DFT results

With GW (G0W0 from r2SCAN), we obtain for ZrAg$_3$F$_7$ (Cm) a calculated band gap of 4.5 eV. Calculations on InFrO$_2$ (I$\bar{4}$2d) (uniaxial [100] strain of -1%) with HSE06 hybrid DFT yield a calculated band gap of 3.1 eV. When Rb2C3O3N3H (Cmcm) is measured, the optical gap is 4.96 eV (UV absorption cut-off edge). With r2SCAN meta-GGA, we obtain for Rb2C3O3N3H (Cmcm) a calculated band gap of 5.1 eV. With r2SCAN+rVV10, we obtain for C$_3$H$_7$MgNO$_7$ (P2$_1$2$_1$2$_1$) a calculated band gap of 5.3 eV. With HSE06 hybrid DFT, we obtain for Re$_2$TiBa$_4$O$_{12}$ (R$\bar{3}$m) a calculated band gap of 0.5 eV. Calculations on the Zn$_2$Ba$_2$PAsO(010) surface (Cm) (10.1 Å slab) with GAM yield a calculated band gap of 1.0 eV. Calculations on Sr$_5$BaSi$_2$O$_{10}$ (Fmm2) ((001) plane strained biaxially by -3.6%, remaining dimensions unchanged) with evGW@r2SCAN yield a calculated band gap of 6.3 eV. As measured, Zn2BaAs2 (tetragonal ThCr2Si2-type (beta), I4/mmm) has a band gap of 0.23 eV (ceramic, four-probe dc conductivity). With HSE06 hybrid DFT, we obtain for Zn$_2$BaAs$_2$ (P$\bar{3}$m1) a calculated band gap of 0.9 eV. With r2SCAN+rVV10, we obtain for BiS (P$\bar{3}$m1) a calculated band gap of 0.0 eV. With r2SCAN+rVV10, we obtain for C$_{13}$H$_8$Co$_2$MoO$_7$ (P$\bar{1}$) a calculated band gap of 1.6 eV. With HSE12, we obtain for AgLa$_3$O$_6$ (P2/m) a calculated band gap of 2.8 eV. With SCAN+rVV10, we obtain for BAlAs$_2$ (Pmm2) ((001)-plane biaxial strain: +3%) a calculated band gap of 0.5 eV.